Computed values

## Pnma InSbS3(001) on Fm-3m SrO(100), fit 2
r2SCAN+rVV10 results
interfacial work of separation: 0.326 J m-2
minimum distance across the interface d_min: 2.97 Å
interface dipole Δ: 0.755 eV

## tetragonal Mg3PtAu2 in P4/mmm, (110) facet, 11.2 Å thick
r2SCAN meta-GGA results
surface energy γ: 1.04 J m-2

## NbS2Cl2 in C2/m
r2SCAN+rVV10 results
convex hull distance ΔE_hull: 0.0 meV atom⁻¹
E_coh: 4.39 eV/atom
D_calc: 3.50 g/cc
lab value: density 3.45 g/cm³ (monoclinic, X-ray density)

## Hf2TiInC in P4/mmm
r2SCAN meta-GGA results
ΔHf: -0.59 eV/atom

## tetragonal Pd4PtAg4 in I4/mmm, under uniaxial strain of +2% in the [001] direction, other dimensions fixed
r2SCAN meta-GGA results
mean nearest-neighbor separation: 2.819 Å
shortest Ag–neighbor distance in the first coordination shell: 2.821 Å
maximum distance from Ag to its first-shell neighbors: 2.902 Å

## rhombohedral Li2PdBr6 in R-3
rev-vdW-DF2 results
harmonic mean of the directional hole effective masses: 0.944 m₀
arithmetic mean of the Voigt and Reuss shear moduli: 9.69 GPa
VRH-averaged elastic modulus E: 24.61 GPa
single-crystal elastic constant C11: 42.41 GPa
single-crystal elastic constant C12: 11.18 GPa

## orthorhombic TbFeO3 in Pnma, T/K = 600
r2SCAN+U results
a-axis lattice thermal conductivity of a single 100 nm grain: 2.4 W m⁻¹ K⁻¹
intragranular κ_lat along the b axis (grain size 100 nm): 2.5 W m⁻¹ K⁻¹
lattice thermal conductivity κL of an individual 100 nm crystallite along the c axis: 2.4 W m⁻¹ K⁻¹

## H-type La2Si2O7 in P-1, La vacancy, site 2i at 0.24 0.72 0.35, in the growth that favours it most
r2SCAN with HSE06 band edges results
remark: further charges may be stable
defect formation energy of the +1 charge state for EF at the valence band edge: 4.84 eV
defect formation energy of the 0 charge state for EF at the valence band edge: 6.29 eV
defect formation energy of the -1 charge state for EF at the valence band edge: 8.31 eV
defect formation energy of the -2 charge state for EF at the valence band edge: 8.88 eV
defect formation energy of the -3 charge state for EF at the valence band edge: 10.98 eV

## Sr0.767Cd0.233CN2 in R-3m, random-alloy phase
r2SCAN meta-GGA results
mixing energy: 10.7 meV atom⁻¹
interaction parameter Ω: 0.240 eV per shared site
D_calc: 3.44 g/cc
volume in excess of the Vegard's law prediction: -0.5 %

## monoclinic Ti4Cu2Ga5 in P2/m
r2SCAN meta-GGA results
elastic tensor component C46: 8.5 GPa

## monoclinic ScTeSe4 in C2/m
r2SCAN+rVV10 results
remark: doubtful: it includes the strain energy of another functional's geometry
ΔHf: -0.72 eV/atom

## CoPt (001) (P4/mmm)/MoO3 (100) (Pnma) interface
r2SCAN+rVV10 with HSE06 band edges results
remark: this method failed a lab check: a barrier's change between two metals on one substrate
n-type Schottky barrier: 0.24 eV
p-type Schottky barrier: 2.96 eV

## As2S3 in R-3m
r2SCAN+rVV10 results
rigidity modulus: 27.3 GPa
Young's modulus: 67.3 GPa
negative ratio of transverse to axial strain: 0.23
D_calc: 4.01 g/cc
hydrostatic bulk modulus: 34.6 GPa
elastic anisotropy (universal index): 2.6
lab value: As2S3 (amorphous): shear modulus 6.1 GPa, Young's modulus 16.3 GPa, Poisson's ratio 0.295; As2S3 (monoclinic alpha (orpiment), P21/c): bulk modulus 13.3 GPa (300 K, high-pressure powder XRD); As2S3 (monoclinic, P21/c): density 3.43 g/cm³

## orthorhombic Ca5Ge2P6 in Pbam
r2SCAN shifted to the HSE06 gap results
index of refraction along a at a wavelength of 589 nm: 3.56
refractive index n along [010] at λ = 589 nm: 3.61
RI at 589 nm (along c): 3.38

## tetragonal CaY2Cu in P4/mmm
r2SCAN meta-GGA results
volume-normalised absorption cross-section of a small spherical particle in water over 400–700 nm: 37 μm²/μm³
volume-normalised absorption cross-section of a small spherical particle in water over 700–1350 nm: 7.5 μm²/μm³

## monoclinic Ta4CN in C2/m
r2SCAN meta-GGA results
unscreened plasma frequency: 5.53 eV
root mean square (RMS) electron velocity on the Fermi surface: 6.54 ×10⁵ m/s
ρλ: 11.4 ×10⁻¹⁶ Ω m²
lowest Drude plasma frequency: 5.21 eV
maximum plasma frequency: 5.95 eV
figure of merit ρλ along the optimal transport axis: 10.2 ×10⁻¹⁶ Ω m²